Simulation summary

Experiment gives AgNbO3 (Pbcm) a band gap of 2.8 eV (polycrystal, UV-vis absorption).
Task: estimate the r2SCAN with independent particles and HSE06's gap, where absorption reaches 1 per μm result for AgNbO3 (Pbcm) (on the r2SCAN structure).
Answer: calculated optical band gap energy 3.25 eV

In the lab, PrLuSe3 (Cmcm) shows a band gap of 1.56 eV (powder, diffuse reflectance).
Task: estimate the r2SCAN+rVV10 with independent particles and HSE06's gap, where absorption reaches 1 per μm result for PrLuSe3 (Cmcm) (on the r2SCAN+rVV10 structure) (remark: by direct transitions alone, 1.06 eV above the indirect gap; 4f levels left out).
Answer: calculated optical band gap energy 2.13 eV

When Zn2Mo3O8 (P63mc) is measured, the band gap is 1.75 eV (polar hexagonal A2Mo3O8 (kamiokite type), single crystal, optical transmittance).
Task: estimate the r2SCAN+U with independent particles and HSE06's gap, where absorption reaches 1 per μm result for Zn₂Mo₃O₈ (P6₃mc, hexagonal) (on the r2SCAN+U structure).
Answer: calculated optical band gap energy 2.92 eV

Experiment gives La3LuSe6 (Pnnm) a band gap of 1.26 eV (powder, diffuse reflectance).
Q: What does G0W0 and the Wannier-Mott model, for the lowest exciton, which may be dark or indirect give for La₃LuSe₆ (Pnnm, orthorhombic) (on the r2SCAN+rVV10 structure) (remark: with the binding by the Wannier–Mott model)?
A: The calculated optical band gap energy is 1.34 eV.